DFT results

With DFT-r2SCAN, we obtain for Cu3SbSe4 (P-43m, #215) a modulus of elasticity in shear of 21.4 GPa, a Young's modulus of 57.9 GPa, a Poisson ratio of 0.35, a density of 5.76 g cm⁻³, a K of 65.6 GPa and a universal anisotropy factor AU of 0.56. When Cu3SbSe4 (I-42m) is measured, the shear modulus is 19 GPa (298 K), the Young's modulus is 53 GPa (298 K) and the Poisson's ratio is 0.3 (polycrystal, 96.6% dense, 295 K, from measured sound velocities). When Cu3SbSe4 (sphalerite) is measured, the density is 6 g/cm³ (experimental).
With DFT-r2SCAN, we obtain for Al8Mo2W (C2/m, #12) a modulus of elasticity in shear of 117 GPa, a Young's modulus of 281 GPa, a Poisson ratio of 0.20, a density of 5.99 g cm⁻³, a K of 157 GPa and a universal anisotropy factor AU of 0.28.
Calculations on CoFe4 (I4/m, #87) with DFT-r2SCAN yield a modulus of elasticity in shear of 85.7 GPa, a Young's modulus of 223 GPa, a Poisson ratio of 0.30, a density of 8.12 g cm⁻³, a K of 186 GPa and a universal anisotropy factor AU of 0.66.
Calculations on Sc2TeSe (R3m) with DFT-r2SCAN yield a modulus of elasticity in shear of 46.7 GPa, a Young's modulus of 117 GPa, a Poisson ratio of 0.25, a density of 5.43 g cm⁻³, a K of 77.8 GPa and a universal anisotropy factor AU of 0.31.
Calculations on cubic BaNbO3 with DFT-r2SCAN yield a modulus of elasticity in shear of 99.2 GPa, a Young's modulus of 253 GPa, a Poisson ratio of 0.27, a density of 6.70 g cm⁻³, a K of 185 GPa and a universal anisotropy factor AU of 0.13.
Calculations on AuCa2CuN (P4/mmm, #123) with DFT-r2SCAN yield a modulus of elasticity in shear of 39.0 GPa, a Young's modulus of 100 GPa, a Poisson ratio of 0.28, a density of 6.42 g cm⁻³, a K of 75.9 GPa and a universal anisotropy factor AU of 0.56.
Calculations on GaS5Y5 (C2/m, #12) with DFT-r2SCAN yield a modulus of elasticity in shear of 45.1 GPa, a Young's modulus of 111 GPa, a Poisson ratio of 0.23, a density of 4.21 g cm⁻³, a K of 67.4 GPa and a universal anisotropy factor AU of 0.56.
With DFT-r2SCAN, we obtain for Ge3ThTi (P63/mmc, #194) a modulus of elasticity in shear of 70 GPa and a Young's modulus of 175 GPa.
Calculations on Cr3B4 (Immm) (no spin) with DFT-r2SCAN yield a modulus of elasticity in shear of 229 GPa and a Young's modulus of 554 GPa.
Calculations on Ba2Pb (Pnma, #62) with DFT-r2SCAN yield a modulus of elasticity in shear of 10.8 GPa, a Young's modulus of 27.6 GPa, a Poisson ratio of 0.27, a density of 5.88 g cm⁻³, a K of 19.6 GPa and a universal anisotropy factor AU of 0.52.
With DFT-r2SCAN, we obtain for CuIn4MnS8 (R3m, #160) a modulus of elasticity in shear of 23.8 GPa, a Young's modulus of 64.6 GPa, a Poisson ratio of 0.36, a density of 4.64 g cm⁻³, a K of 75.9 GPa and a universal anisotropy factor AU of 2.7.
Calculations on Ge6La2Ti (Fm-3m, #225) with DFT-r2SCAN yield a modulus of elasticity in shear of 36.6 GPa, a Young's modulus of 96.3 GPa, a Poisson ratio of 0.32, a density of 6.75 g cm⁻³, a K of 87.1 GPa and a universal anisotropy factor AU of 0.01.
Calculations on SrLaON (R3m) with DFT-r2SCAN yield a modulus of elasticity in shear of 53.6 GPa, a Young's modulus of 137 GPa, a Poisson ratio of 0.28, a density of 5.87 g cm⁻³, a K of 103 GPa and a universal anisotropy factor AU of 0.20.
With r²SCAN+rVV10, we obtain for ordered InAs0.75P0.25 (Pmm2, #25) a modulus of elasticity in shear of 30 GPa and a Young's modulus of 77 GPa.
With DFT-PBEsol, we obtain for AlGe3Sr2 (Pnma, #62) a modulus of elasticity in shear of 29 GPa and a Young's modulus of 72 GPa.
With DFT-r2SCAN, we obtain for ordered Cu3In0.5Ga0.5 (Pmm2, #25) a modulus of elasticity in shear of 38.3 GPa, a Young's modulus of 105 GPa, a Poisson ratio of 0.37, a density of 9.04 g cm⁻³, a K of 136 GPa and a universal anisotropy factor AU of 1.5.